Simulation summary

* FrLiWO4 in I-4, neutral O interstitial, 28-atom cell: HSE06 hybrid DFT theoretical largest gap near EF 3.474 eV, theoretical highest occupied to lowest unoccupied eigenvalue gap 2.569 eV, total spin moment per cell 2 μ_B, max. atomic spin moment ms 1.529 μ_B
* NaLiNb₂Se₄ in P-3m1, trigonal: r2SCAN meta-GGA theoretical largest gap near EF 0.701 eV, theoretical highest occupied to lowest unoccupied eigenvalue gap 0.701 eV
* KHfO3 in C2/m, neutral K vacancy, 40-atom cell: DFT (PBEsol) theoretical largest gap near EF 3.641 eV, theoretical highest occupied to lowest unoccupied eigenvalue gap 0.000 eV
* iron trigallide (FeGa₃) in P4₂/mnm, tetragonal: HSE06 hybrid DFT theoretical largest gap near EF 0.977 eV, theoretical highest occupied to lowest unoccupied eigenvalue gap 0.977 eV
* NaN3 in R-3m, neutral Na interstitial, 32-atom cell: HSE06 hybrid DFT theoretical largest gap near EF 3.269 eV, theoretical highest occupied to lowest unoccupied eigenvalue gap 0.427 eV, total spin moment per cell 1 μ_B, max. atomic spin moment ms 0.072 μ_B
* KZnP in P6₃/mmc, hexagonal, substitutional Se on the P site (Se(P)), 1 of 8 replaced: GAM theoretical largest gap near EF 0.600 eV, theoretical highest occupied to lowest unoccupied eigenvalue gap 0.000 eV
* Ag₂Ga₂Se₃Te in C2, monoclinic, substitutional P on the Se site (P(Se)) (site 1 of 2), 1 of 12 replaced: HSE06 hybrid DFT (remark: doubtful: a missing or small moment may come from starting with too little spin, or none) theoretical largest gap near EF 1.179 eV, theoretical highest occupied to lowest unoccupied eigenvalue gap 0.000 eV
* Ga₃Al₄P₆As in R3m, rhombohedral, neutral Cu at an interstitial site (Cuᵢ), 56-atom supercell: HSE06 hybrid DFT theoretical largest gap near EF 1.426 eV, theoretical highest occupied to lowest unoccupied eigenvalue gap 0.000 eV
* WMo₃S₂Se₆ in P-6m2, hexagonal: rev-vdW-DF2 theoretical largest gap near EF 0.404 eV, theoretical highest occupied to lowest unoccupied eigenvalue gap 0.404 eV
* trirutile zinc tantalate, substitutional Te on the Ta site (Te(Ta)), 1 of 8 replaced: DD-PBE0 (remark: doubtful: a missing or small moment may come from starting with too little spin, or none) theoretical largest gap near EF 2.006 eV, theoretical highest occupied to lowest unoccupied eigenvalue gap 0.000 eV, total spin moment per cell 0.000 μ_B, max. atomic spin moment ms 0.000 μ_B [expt.: undoped ZnTa2O6 (Pbcn): band gap 4.36 eV]
* LaAuO₃ in P2₁/m, monoclinic: HSE06 hybrid DFT theoretical largest gap near EF 3.396 eV, theoretical highest occupied to lowest unoccupied eigenvalue gap 3.396 eV
* CsRbMg2Bi2 in P4mm, Au substituting for Mg, 1 in 8: HSE06 hybrid DFT theoretical largest gap near EF 0.542 eV, theoretical highest occupied to lowest unoccupied eigenvalue gap 0.000 eV
* Ba5Ta4O15 in P-3m1, Cs substituting for Ba (site 1 of 3), 1 in 5: DD-PBE0 (remark: doubtful: the k-mesh, or the interpolation on it, may be too coarse) theoretical largest gap near EF 4.159 eV [expt.: undoped Ba5Ta4O15 (P-3m1): band gap 4.5 eV (powder, diffuse reflectance)]
* Cs2KInBr4 in P2/m: HSE03 theoretical largest gap near EF 3.453 eV, theoretical highest occupied to lowest unoccupied eigenvalue gap 3.453 eV
* beta-zinc molybdate: DSH+SOC theoretical largest gap near EF 4.352 eV, theoretical highest occupied to lowest unoccupied eigenvalue gap 4.352 eV [expt.: band gap 3.22 eV (wolframite)]
* Sr₂InNbO₆ in P2₁/c, monoclinic: DFT (PBEsol) theoretical largest gap near EF 3.676 eV, theoretical highest occupied to lowest unoccupied eigenvalue gap 3.676 eV
* ordered InP₀.₅As₀.₅ in Pmc2₁, orthorhombic, substitutional Ga on the In site (Ga(In)) (site 2 of 2), 1 of 16 replaced: HSE03 theoretical largest gap near EF 0.824 eV, theoretical highest occupied to lowest unoccupied eigenvalue gap 0.824 eV
* Rb₂AgAsS₄ in P-1, triclinic, substitutional Cl on the S site (Cl(S)) (site 3 of 4), 1 of 16 replaced: HSE06 hybrid DFT theoretical largest gap near EF 1.298 eV, theoretical highest occupied to lowest unoccupied eigenvalue gap 1.298 eV, total spin moment per cell 1 μ_B, max. atomic spin moment ms 0.196 μ_B
* K₂ScTlCl₆ in R3, rhombohedral, substitutional Ba on the K site (Ba(K)) (site 1 of 2), 1 of 8 replaced: DSH theoretical largest gap near EF 5.282 eV, total spin moment per cell 1 μ_B, max. atomic spin moment ms 0.228 μ_B
* Cu₂SiS₃ in Cm, monoclinic, substitutional As on the S site (As(S)) (next to 3 Cu and 1 Si), 1 of 18 replaced: r2SCAN meta-GGA theoretical largest gap near EF 1.240 eV, theoretical highest occupied to lowest unoccupied eigenvalue gap 0.000 eV [expt.: undoped Cu2SiS3 (Cc): band gap 2.56 eV (powder)]
* FrK₂F₃ in P-3m1, trigonal, substitutional Cl on the F site (Cl(F)) (next to 6 K), 3.7% Cl doping: HSE12s theoretical largest gap near EF 6.724 eV, theoretical highest occupied to lowest unoccupied eigenvalue gap 6.724 eV
* AsNbO₄ in P2₁, monoclinic, neutral native As interstitial (Asᵢ), 24-atom supercell: GW (G₀W₀@r2SCAN) theoretical largest gap near EF 2.038 eV, theoretical highest occupied to lowest unoccupied eigenvalue gap 2.038 eV
* SiO2 in C2/m, Pd substituting for Si (site 1 of 2), 1 in 12: B3PW91 theoretical largest gap near EF 3.290 eV, theoretical highest occupied to lowest unoccupied eigenvalue gap 2.248 eV, total spin moment per cell 2 μ_B, max. atomic spin moment ms 0.807 μ_B [expt.: undoped SiO2 (amorphous, fused silica): band gap 8.7 eV]
* Tl₂HgSiSe₄ in I-42m, tetragonal: SOGGA theoretical largest gap near EF 0.540 eV, theoretical highest occupied to lowest unoccupied eigenvalue gap 0.540 eV